First-principles data

With r²SCAN with spin–orbit coupling, we obtain for Y2MgTe4 (No. 12) a r2SCAN gap with the coupling of 1.00 eV.
With r²SCAN, we obtain for Mg2W3O8 (No. 186) an energy of formation of -2.44 eV/atom.
With r²SCAN, we obtain for LaAuSn2 (No. 11) an elastic constant (C44) of 33.6 GPa, an elastic constant (C55) of 41.6 GPa, an elastic constant (C66) of 35.4 GPa, an elastic constant (C15) of -9.4 GPa, an elastic constant (C25) of 13.1 GPa and an elastic constant (C35) of -28.6 GPa.
Calculations on Na2TiSi4O11·2H2O (P21/c) with r²SCAN yield a mean Bader charge (Na) of 0.89 e, a mean Bader charge (Ti) of 2.46 e, a mean Bader charge (H) of 0.62 e, a mean Bader charge (Si) of 3.34 e and a mean Bader charge (O) of -1.55 e.
With r²SCAN on a learned potential's paths, we obtain for nitrogen vacancy migration in delta1-MoN (path: the easiest that leads in all three directions) a migration barrier in all three directions of 2.01 eV.
Calculations on LaY2O4 (No. 63) with r²SCAN-L (remark: doubtful: the average over energy may be far from the value at the Fermi level itself, and can even change the other way) yield a density of states within about 0.4 eV of the Fermi level of 0.236 states/eV per atom.
Calculations on behierite (TaBO4) (T/K = 600) with r²SCAN yield a frequency below which heat is carried in 100 nm grains (50%) of 116 cm-1 and a frequency below which heat is carried in 100 nm grains (90%) of 383 cm-1.
Calculations on HfNbN2 (No. 57) with r²SCAN yield an interband ε2 (0.5 eV) of 19, an interband ε2 (0.75 eV) of 20, an interband ε2 (1 eV) of 15, an interband ε2 (1.25 eV) of 10, an interband ε2 (1.5 eV) of 8.6 and an interband ε2 (2 eV) of 11.
With r²SCAN shifted to the HSE06 gap, we obtain for Na6Hf2O7 (No. 2) a refractive index at long wavelengths of 1.75, an electronic permittivity of 3.07, a refractive index at 589 nm of 1.78, a birefringence at long wavelengths of 0.043, a birefringence at 589 nm of 0.047 and a Abbe number of 35.
Calculations on LiAlTe2 (No. 140) with GGA-PBEsol yield a lowest optical phonon at the zone centre (negative if imaginary) of -72.82 cm⁻¹.
With r²SCAN, we obtain for ZrV3O8 (Cm) an energy of formation of -2.89 eV/atom.
With r²SCAN, we obtain for zeta phase FeZn13 a states at the Fermi level of 0.23 per eV per atom.
Calculations on the (01-12) face of CoMoF6 (No. 148) (terminated by half a layer of F, with 2 F and CoMo beneath, from the bulk band edges) with r²SCAN+U yield a surface ionization energy of 7.53 eV.
With r²SCAN+U, we obtain for CoTe2O5 (No. 60) a calculated least direct gap of 2.53 eV and a calculated band gap with spin-orbit coupling of 2.49 eV.
Calculations on Mg8AuZn2 (No. 12) with r²SCAN yield an energy of formation of -0.17 eV/atom.
With r²SCAN+rVV10, we obtain for Sr2InGaTe5 (No. 36) a density of 5.63 g/cm³.
With rVV10, we obtain for C10H10O2S2 (C2/c) (-1.5% biaxial strain in the (010) plane) a volume of 10.1 Å³/atom. Experimentally, unstrained C10H10O2S2 (C2/c) has a volume of 10.54 Å³/atom (153 K, diffraction).
Calculations on scheelite CaWO4 with HSE06+BSE yield a binding energy of the lowest direct exciton of 1.419 eV, an energy of the lowest bright exciton of 4.481 eV, a reflectance at 589 nm of 11.96 % and a refractive index at 589 nm of 2.058. Measurements on it find a refractive index of 1.92 (at 430 nm).
With HSE, we obtain for K2NaVOF5 (No. 107) a calculated band gap of 4.18 eV.
Calculations on Ti6C4P (Cmcm) with r²SCAN yield a permittivity at 633 nm (ε1) of 6.9 and a permittivity at 633 nm (ε2) of 19.
Calculations on P_Ge in GeSi7 (No. 215) with HSE yield a transition level above valence band (+1/0) of 0.93 eV and a transition level below conduction band (+1/0) of 0.03 eV.
Calculations on half-Heusler ZrCoSb with r²SCAN yield a mean phonon frequency (Zr) of 184 cm-1, a mean phonon frequency (Co) of 212 cm-1 and a mean phonon frequency (Sb) of 157 cm-1.
Calculations on Mn_Si in pyrochlore Sc2Si2O7 with the study of a defect (r²SCAN, along one configuration coordinate) yield a width of the defect's emission band at half its height, at 300 K of 0.64 eV and a defect's Huang-Rhys factor of 9.4.
Calculations on CaAg4Al4 (I4/m) with r²SCAN yield an energy of formation of -0.13 eV/atom.
With r²SCAN, we obtain for neutral Ga_Ni (next to 6 Ga, 1 Ge and 6 Ni) in Ni4Ga3Ge (No. 146) (calculated in a cell of 32 atoms) a density of states within about 0.4 eV of the Fermi level of 0.320 states/eV per atom.
Calculations on YScPdCu (F-43m) with r²SCAN yield an electrons per atom (filled shells, Y 4d) of 2.3, a band centre from the Fermi level (filled shells, Y 4d) of -2.29 eV, an electrons per atom (filled shells, Sc 3d) of 1.7, a band centre from the Fermi level (filled shells, Sc 3d) of -1.97 eV, an electrons per atom (filled shells, Pd 4d) of 9.3 and a band centre from the Fermi level (filled shells, Pd 4d) of -3.57 eV.
With r²SCAN, we obtain for Na2CaP2O7 (P-1) a mean Bader basin volume (Na) of 8.9 Å³, a mean Bader basin volume (Ca) of 12.1 Å³, a mean Bader basin volume (P) of 2.8 Å³ and a mean Bader basin volume (O) of 17.2 Å³.
Calculations on AlBP2 (No. 160) (under 4.5 GPa pressure) with r²SCAN yield a lattice constant a of 3.474 Å, a lattice constant c of 17.67 Å, a density of 2.690 g/cm³, a mean distance to the nearest neighbour of 2.061 Å, a shortest distance from B to its first shell of neighbours of 1.955 Å and a longest distance from B to its first shell of neighbours of 2.095 Å.
Calculations on interstitial H in HfTi2C3 (Immm) with r²SCAN (remark: in a cell of 12 atoms) yield a binding energy of one added H atom of -0.80 eV and a volume that one added H atom takes up of 2.6 Å³.
With r²SCAN+rVV10, we obtain for C7H6AuCl3N2 (Cc) a calculated band gap of 1.91 eV.
Calculations on Mn3B4 (No. 71) with r²SCAN yield a mean on site force constant (Mn) of 237 N/m and a mean on site force constant (B) of 250 N/m.
Calculations on Ca12MgCu6 (No. 204) with r²SCAN yield an absorption of a small sphere in water (400 to 700 nm) of 51 μm²/μm³ and an absorption of a small sphere in water (700 to 1350 nm) of 5.7 μm²/μm³.